At the r2SCAN level, FeNiAu (Imm2, #44) shows a magnetic moment per atom of 1.30 μB/atom.
According to r2SCAN, PtZn3 (I4/mmm, #139) has an intraband plasma frequency Ωp of 6.8 eV, an rms Fermi velocity of 1.07 ×10⁶ m/s, a N_↑(EF) + N_↓(EF) of 0.21 per eV per atom, an electron–phonon coupling constant λ of 0.37, a λtr of 0.41 and an energy below which phonons contribute 50% of the transport coupling constant λtr of 9.5 meV.
According to r²SCAN+rVV10 and r²SCAN, BaAg2GeSe2S2 (C2, #5) has a Fröhlich α (holes) of 1.19, an E_bind of the hole polaron of 24 meV, a h⁺ polaron eff. mass of 0.51 m_0 and an effective longitudinal optical phonon frequency of 20 meV.
At the r²SCAN+U with independent particles and r²SCAN+U's gap, at long wavelengths level, CaMnO3 (Cmcm, #63) shows an IPA birefringence Δn(0) in the static limit of 0.283 and a zero-frequency IPA refractive index n(0) of 2.59.
According to r²SCAN+rVV10, the (100) surface of cubic perovskite CsCdBr3 (Pm-3m) has a surface formation energy of 0.26 J m⁻².
At the r2SCAN level, Ti2Pd2GaAl (P-6m2, #187) shows a Bader partial charge averaged over Ti sites of 1.25 e, a Bader partial charge averaged over Pd sites of -1.81 e, a Bader partial charge averaged over Ga sites of -0.08 e and a Bader partial charge averaged over Al sites of 1.21 e.
According to HSE06, CoSc6Br10 (P-1) has a magnitude of the largest Co magnetic moment within atomic spheres of 0.94 Bohr magnetons and a magnitude of the largest Sc magnetic moment within atomic spheres of 0.16 Bohr magnetons.
At the r2SCAN level, Ru2CuPtO8 (Immm, #71) (-1.5% equibiaxial strain in (100), other strain components zero) shows a softest optical mode frequency at q = 0 (negative if unstable) of -56.51 1/cm.
According to r²SCAN+rVV10, the AlN(11-20) (P63mc)/TiAl(101) (P4/mmm) interface (remark: this method missed its lab check) has a bulk static dielectric constant of the film material along the film normal of 7.74 and an optical permittivity ε_opt of the film material (bulk crystal, along the film normal) of 4.19.
At the PBEsol level, Mn2WCo3Pt3Ni3 (P-1) shows a mixing enthalpy with respect to Pmmm MnCoPtNi and Pmmm WCoPtNi of -40.20 meV/atom, a Poisson's ratio (Voigt–Reuss–Hill average) of 0.274, a longitudinal sound velocity vl (polycrystalline) of 5.410 km/s, an isotropic aggregate VS of 3.019 km/s and a Debye temperature from elastic constants of 434.0 K.
At the r²SCAN with HSE06 band edges level, a lithium atom occupying a zinc lattice site (LiZn) in ZnGeAsP (Cc, #9) (in the growth limit that most favours this defect) shows a charge-state 0 formation energy (EF at the VB maximum) of 1.02 eV and a charge-state -1 formation energy (EF at the VB maximum) of 1.05 eV.
According to r²SCAN+SOC, FeCo14Ni (Amm2, #38) has an orbital magnetic moment of nickel with spins along the b axis of 0.039 Bohr magnetons and an orbital contribution to the Ni magnetic moment with spins oriented along the c axis of 0.039 Bohr magnetons.
At the r²SCAN+rVV10 level, the MgPdF6(01-12) (R-3)/Ca3V2O8(100) (C2/m) interface shows a work per unit area to separate the interface into two free surfaces of 1.02 J m⁻², a smallest cross-interface atomic separation of 1.97 Å and an interfacial dipole of 0.740 eV.
According to PET-MAD-S 1.6 (machine-learned potential), Hf2Pt3Pd (P4mm, #99) has an isotropic shear modulus μ (Hill approximation) of 48.30 GPa, a Young's modulus E in the Hill approximation of 132.2 GPa, a single-crystal elastic constant C11 of 194.4 GPa, a single-crystal elastic constant C12 of 170.4 GPa, a single-crystal elastic constant C13 of 133.0 GPa and a single-crystal elastic constant C33 of 253.3 GPa.
At the MS1 level, a gold atom occupying an indium lattice site (AuIn) in Bi2Te3-type In2Te3 (doped with 7.14% gold) shows an average DOS within approximately ±0.4 eV of the Fermi level of 0.371 states/eV per atom.
According to r²SCAN+rVV10, Cs2PbIBrCl2 (I4mm, #107) has an in-plane (ab) electron effective mass of 0.29 m_0 and an electron effective mass along c of 2.7 m_0.
According to HSE06, LiAgPb2S3 (Cm, #8) has a calculated minimum direct energy gap of 2.057 eV and a hole eff. mass (directional harmonic avg.) of 0.637 m_0.
According to r2SCAN, Lu8CoIn3 (P63mc, #186) has a Bader partial charge averaged over Lu sites of 1.19 e, a Bader partial charge averaged over Co sites of -2.87 e and a Bader partial charge averaged over In sites of -2.22 e.
At the r2SCAN level, Mg3V2O8(130) surface (Cmce, #64) (terminated by O (out of MgO2) over MgO (out of MgVO), half a plane of O, V (out of MgVO), O, MgO (out of MgO2) and O) shows a surface formation energy of 0.94 J m⁻².
At the r2SCAN level, Cd2Zn5Se7 (R3m, #160) shows a V/N of 24.4 A^3/atom.
According to r²SCAN+U, the (10-10) surface of MnInO3 (P63/mmc) (ending in MnO2 over In2O2, from the bulk band edges) has a surface electron affinity χ of 4.11 eV.
According to PBEsol, Sr2Ni2Si5Ge (Amm2) (at 6 GPa) has a V/N of 16.1 A^3/atom.
According to r2SCAN, Hf2Zr4C3P3 (C2/c, #15) has a Fermi-level DOS projected onto Hf 5d orbitals (per eV per Hf atom) of 0.54, a Fermi-level DOS projected onto Zr 4d orbitals (per eV per Zr atom) of 0.68, a Fermi-level DOS projected onto C 2p orbitals (per eV per C atom) of 0.10 and a Fermi-level DOS projected onto P 3p orbitals (per eV per P atom) of 0.18.
According to r2SCAN, Sc2InGe2 (P4/mbm) has a real relative permittivity (n² − k²) at 633 nm of 5.5 and an imaginary part of the relative permittivity at 633 nm of 28.
At the vdW-DF3-opt2 level, Bi2Hg3S2Cl8 (C2/m, #12) shows a calculated band-gap energy of 2.87 eV. Measurements on it find a band gap of 3.26 eV (optical measurement).
At the HSE06 level, Al3Tl2P3S3 (Pm, #6) shows a softest optical mode frequency at q = 0 (negative if unstable) of 31.47 1/cm.
At the r²SCAN+rVV10 level, Rb2CdInBr5 (Cmc21) shows a Bader partial charge averaged over Rb sites of 0.85 e, a Bader partial charge averaged over Cd sites of 1.09 e, a Bader partial charge averaged over In sites of 0.68 e and a Bader partial charge averaged over Br sites of -0.69 e.
According to r²SCAN+SOC, electrons in Pb3SnTe4 (P4/mmm, #123) (remark: The undoped crystal's own electrons and holes change the coefficient by 10 μV/K or more up to 10¹⁹ per cm³ at 300 K, up to 10¹⁹ at 600 K and up to 10²⁰ at 900 K, and the second set's often at heavier doping and lower temperature too. Those values hang on the gap, and on giving electrons and holes the same relaxation time. r2SCAN usually makes a gap too narrow. HSE06 gives these bands a gap of 0.06 eV) has a S (300 K, doping 1e+19 cm⁻³) of -96 μV/K and a S (300 K, doping 1e+20 cm⁻³) of -52 μV/K.
According to r²SCAN+SOC, electrons in LaCoAl4 (Pmma, #51) (remark: The undoped crystal's own electrons and holes change the coefficient by 10 μV/K or more up to 10²¹ per cm³ at 300 K, up to 10²¹ at 600 K and up to 10²¹ at 900 K, and the second set's often at heavier doping and lower temperature too. Those values hang on the overlap, and on giving electrons and holes the same relaxation time. HSE06 gives these bands no gap) has a S (300 K, doping 1e+18 cm⁻³) of -5 μV/K, a S (300 K, doping 1e+19 cm⁻³) of -6 μV/K, a S (300 K, doping 1e+20 cm⁻³) of -9 μV/K and a S (300 K, doping 1e+21 cm⁻³) of -31 μV/K.
At the r2SCAN level, NaCu3Sb2 (P-3m1, #164) shows a G of 19 GPa and a Young's modulus of 51 GPa.
According to LDA, Y2O2Se (P-3m1) (+1.2% biaxial strain in the (0001) plane) has a calculated band-gap energy of 2.02 eV.
According to r²SCAN+SOC, Zn2In2S5 (R3m, #160) (remark: The undoped crystal's own electrons and holes change the coefficient by 10 μV/K or more up to 10¹⁹ per cm³ at 600 K and up to 10¹⁹ at 900 K, and the second set's often at heavier doping and lower temperature too. Those values, of which some even have their sign reversed, hang on the gap, and on giving electrons and holes the same relaxation time. r2SCAN usually makes a gap too narrow. HSE06 gives these bands a gap of 0.85 eV) has a thermopower S (undoped, a direction, 300 K) of -273 μV/K, a thermopower S (undoped, a direction, 600 K) of -108 μV/K, a thermopower S (undoped, a direction, 900 K) of -58 μV/K, a thermoelectric power of the undoped crystal parallel to the c axis at 300 K of -681 μV/K and a thermoelectric power of the undoped crystal parallel to the c axis at 600 K of -386 μV/K.